DFT results

According to PBEsol, Nb3WAl2C2 in P3m1 has a lowest optical phonon at the zone centre (negative if imaginary) of 77.16 cm⁻¹, a resistivity from phonons at 300 K (in the basal plane) of 12.72 μΩ cm, a resistivity from phonons at 300 K (along c) of 92.50 μΩ cm, an electron-phonon coupling constant λ of 0.308 and an electrons' mean free path at 300 K of 8.666 nm.
Experimentally, In0.5Ga0.5N (alloy, wurtzite, P63mc) has a band gap of 1.75 eV (film, 295 K, optical absorption). At the PBEsol level, a neutral missing gallium atom (v_Ga) in InGaN₂ in No. 115 (biaxially strained by -0.5% in the (001) plane (ordered-cell indices), supercell of 32 atoms) shows a theoretical widest gap near the Fermi level of 0.216 eV and a theoretical gap between filled and empty levels of 0.043 eV.
At the r2SCAN level, K₂HgTe in No. 225 shows a volume of 35.7 Å³/atom.
At the r2SCAN level, CsTiNbO₅ in No. 12 shows a bulk modulus of 75 GPa.